Sr2ZnP2 (#36), Zn-on-P antisite defect, site 4a at 0 0.17 0.72 / DD-RSH-CAM (remark: further charges may be stable) / (3+/1+) transition level above the valence band: 0.38 eV / (3+/1+) transition level below the conduction band: 1.29 eV / (1+/0) donor level above the valence band: 0.71 eV / (1+/0) donor level below the conduction band: 0.96 eV / (0/1-) acceptor level above the valence band: 1.07 eV / (0/1-) acceptor level below the conduction band: 0.60 eV
CsK2AgO2 (I4/mmm) / r2SCAN+rVV10 / me* (∥ ab): 0.54 m_0 / electron effective mass along c: 22 m_0
(110)-oriented Sr3PbTe4 surface (#123), 6.6 Å film / vdW-DF2 / CBM depth below vacuum: 3.12 eV
bcc terbium metal / r2SCAN meta-GGA / CIELAB lightness: 74 / color coordinate a*: 1 / CIE 1976 b* coordinate: -3 / colour coordinate C* (CIELAB): 3
BaCu2(PO4)2·H2O (P212121) / HSE06 hybrid DFT / maximum absolute local magnetic moment on Cu (atomic-sphere integration): 0.77 μB
ZnIn3AsTe4 (P1), (013) surface, ending in InTe2 over ZnIn2AsTe, from the bulk band edges / HSE06 hybrid DFT / surface IP: 5.64 eV
CoNi3 (P4/nmm) / r2SCAN meta-GGA / minimum optical phonon frequency ω_min at the Γ point (imaginary modes negative): 89.32 cm^-1
In2S3 (C2/m), on the lattice of Sn2S3 / r2SCAN+rVV10 (remark: without LO-TO splitting) / top zone-centre optical mode: 288 cm^-1 [experimental value: unstrained In2S3 (tetragonal defect spinel, I41/amd): highest zone-centre phonon = 367 cm⁻¹ (Raman scattering)]
LaI2 (lanthanum diiodide) (#139) / r2SCAN+rVV10 / unscreened Drude plasma frequency ħω_p: 2.46 eV / smallest principal Drude plasma energy ħω_p: 0.65 eV / lowest-energy plasmon: 15.71 eV / onset of interband transitions: 0.52 eV / solar absorptance at zero transmittance: 76 % / fraction of daylight transmitted by a 10-nm-thick film: 83 %
W3O8 (#65) / r2SCAN+U / 11 component of the elastic stiffness tensor in Voigt notation: 488 GPa / 12 component of the elastic stiffness tensor in Voigt notation: 226 GPa / 13 component of the elastic stiffness tensor in Voigt notation: 42.4 GPa / 22 component of the elastic stiffness tensor in Voigt notation: 607 GPa / 23 component of the elastic stiffness tensor in Voigt notation: 57.2 GPa / 33 component of the elastic stiffness tensor in Voigt notation: 888 GPa
wurtzite ZnO (P63mc), Li on Zn's site / HSE06 hybrid DFT (remark: Li_Zn probably holds its hole too weakly here) / total magnetization for charge state q = -1: 0 μB
Dy2CuO4 (#139) / SevenNet-l3i5 (machine-learned potential) / volume: 12.6 Å^3/atom
Y6InSi2Se3 (#12) / r2SCAN+rVV10 / interband ε2 averaged over 800–2500 nm: 21
BaYZn4 (#71), on the lattice of CaYZn4 / r2SCAN meta-GGA / N(E) within ~0.2 eV of EF: 0.764 states/eV per atom
BaMg2BiSb (#156) / DD-r2SCANH with spin-orbit coupling / DD-r²SCANH Eg(min. direct) − Eg(fundamental): 0.36 eV
kesterite Ag2ZnGeS4 (#82) / r2SCAN + spin-orbit coupling / σ/τ (undoped, 900 K): 0.0012 ×10¹⁸ per Ω m s
Tb2Ni2Zn (Immm) / r2SCAN meta-GGA / formation energy per atom: -0.46 eV/atom
BaV(SO4)2 (R-3) / r2SCAN+U / Ba RMS displacement per axis at 0 K: 0.039 angstrom / V RMS displacement per axis at 0 K: 0.041 angstrom / S RMS displacement per axis at 0 K: 0.041 angstrom / O RMS displacement per axis at 0 K: 0.061 angstrom
ScHf2Zr4Ti (#123) / r2SCAN meta-GGA / Drude plasma frequency: 4.09 eV / square root of the mean-square Fermi velocity: 3.07 ×10⁵ m/s / λ × ρ0: 9.76 ×10⁻¹⁶ Ω m² / lowest plasma frequency ωp: 4.08 eV / max. plasma freq.: 4.09 eV / ρ0λ along the best axis: 9.21 ×10⁻¹⁶ Ω m²
AgBC4N4 (silver tetracyanoborate) (#215), +0.8% uniaxial strain along [001] / DD-r2SCANH / calculated smallest direct gap: 8.618 eV
AgSbS (#62) / r2SCAN+rVV10 / compression modulus: 50 GPa
NaLaMn2As2O (#129), temperature: 300 / Boltzmann equation in r2SCAN / average frequency-normalised phonon broadening at 300 K at the r2SCAN level: 1.1 % / off-diagonal share of the lattice thermal conductivity at 300 K from r2SCAN Boltzmann transport: 2.06 %
Ti4Pd (#139) / r2SCAN meta-GGA / compression modulus: 126 GPa
Li3NbO8 (#121) / MACE-MPA-0 (machine-learned potential) / polycrystalline shear modulus in the Voigt-Reuss-Hill approximation: 26.66 GPa / E_VRH: 69.34 GPa / c11: 124.9 GPa / c12: 47.05 GPa / c13: 33.88 GPa / c33: 69.29 GPa
CaAl4 (#139) / r2SCAN meta-GGA / temperature coefficient of resistivity at 300 K: 0.37 % per K / specific electrical resistance at 77 K: 3.9 micro-ohm cm / 8 nm wire resistivity at 300 K along the best of three axes: 34 micro-ohm cm / electronic mean free path λ at T = 300 K weighted by contribution to the current: 8.9 nm / τ_Drude (300 K): 9.7 fs / electronic part of the thermal conductivity at 300 K derived from the electrical resistivity via the W–F law: 32 W/mK
Mo7Mn (#166) / r2SCAN + spin-orbit coupling / magnetic anisotropy energy density: -0.45 MJ/m³ / anisotropy energy E_ani: -0.35 meV per magnetic atom
PtAu5 (C2/m), at 12 GPa / r2SCAN+SOC / N(E) within ~0.2 eV of EF: 0.343 states/eV per atom
V6MnFe5 (#71) / r2SCAN meta-GGA / on-site magnetic moment m_Mn: 2.82 μB
Cu2AlGeS4 (#121) / r2SCAN meta-GGA / Bader partial charge averaged over Cu sites: 0.55 e / Bader partial charge averaged over Al sites: 2.32 e / Bader partial charge averaged over Ge sites: 1.02 e / Bader partial charge averaged over S sites: -1.11 e
ScTiO3 (#148) / HSE06 hybrid DFT / calculated minimum direct energy gap: 2.38 eV
TaMo3 (Immm) / r2SCAN meta-GGA / absorption cross section per unit volume of a small sphere in water from 400 to 700 nm: 9.8 μm²/μm³ / absorption cross section per unit volume of a small sphere in water from 700 to 1350 nm: 4.0 μm²/μm³
PdPtCuGe (#216) / r2SCAN meta-GGA / unscreened Drude plasma frequency ħω_p: 7.12 eV / lowest-energy plasmon: 13.43 eV / quasi-static Q_LSPR (−ε1/ε2) at 633 nm: 0.64 / solar absorptance at zero transmittance: 33 % / fraction of daylight transmitted by a 10-nm-thick film: 45 % / interband ε2 averaged over 800–2500 nm: 18